DFT results

crystal  space group  system  method  average volume per atom [Å³ per atom]  measured
MnAu2Sn intermetallic  Fm-3m  +0.75% axial strain in the [111] direction  PBEsol  18.0  -
OSe5Si4  C2/m  -  PBEsol  18.9  -
KLuO2 (potassium lutetium oxide)  P6_3/mmc  under 5 GPa  AM05  14.4  -
Nb6PtGe (niobium platinum germanide)  Pm-3  -  r2SCAN+rVV10  17.1  -
C11H7N  P2_1  -  r2SCAN+D3(BJ)  9.8  volume 10.20 Å³/atom (100 K, diffraction)
CsEuZnS3  Cmcm  -  r2SCAN+rVV10  27.7  -
Zn2CdHgS3Se  Amm2  +0.75% biaxial strain in the (100) plane  r2SCAN-L  23.7  -
GaInPSb  Cc  -  PET-OMat-S (machine-learned potential)  27.8  -
Cu5Au2Zn  I4/mmm  -  r²SCAN  13.2  -
SrYGa  I4/mmm  -  BEEF-vdW  32.4  -
Ag5Li3 intermetallic  P4/mmm  ε_biax = -1% in the (110) plane  PBEsol  16.8  -
TiV4W intermetallic  F-43m  -  HSE06  14.1  -
La4S2SiTe  P2/m  -  r2SCAN+rVV10  28.7  -
Sc3Zn9Al2 intermetallic  Immm  -  r²SCAN  16.2  -
Ba2ZnGa4Ge3 (barium zinc gallium germanide)  P-4m2  -  r²SCAN  22.6  -
BaCaO6TiZr  P4mm  -  SevenNet-0 (machine-learned potential)  14.4  -
Ag2ZnO2 (silver zinc oxide)  I4/mmm  -  HSEsol  20.2  -
Ca5Nb4O15 (calcium niobium oxide)  P-3m1  -  r²SCAN  12.7  -
C9H14Br5Cu2N  P-1  -  r2SCAN+rVV10  12.9  -
C4H10Cl4MoO2  Cc  -  r2SCAN+rVV10  12.3  volume 12.71 Å³/atom (100 K, diffraction)
NbMoAgAl5 intermetallic  Pmm2  -  rMS-RPBEl  15.8  -
AgF6LiSi  P-31c  -  r²SCAN  12.3  -
MnRh2Ir intermetallic  I-4m2  -  r²SCAN  13.8  -
BaAu intermetallic  Pnma  -  PBEsol  32.2  volume 32.83 Å³/atom (diffraction)
LaRhGa4Ge2 (lanthanum rhodium gallium germanide)  P4/mmm  -  r²SCAN  19.0  -
rhombohedral Fe17Y2  R-3m  -  r²SCAN  13.8  -
SnGe6C  Cm  -  HISS  20.5  -
Ba4Zn intermetallic  I4/mmm  -  r²SCAN  52.5  -
LuYPd4Al2 intermetallic  P-6m2  -  PET-OMat-S (machine-learned potential)  18.7  -
TaGa2 intermetallic  I4_1/amd  -  r²SCAN  16.0  -
ZrTa2C  Cmmm  -  PET-OMat-S (machine-learned potential)  16.4  -
TiMoS4  P-6m2  -  rev-vdW-DF2  18.3  -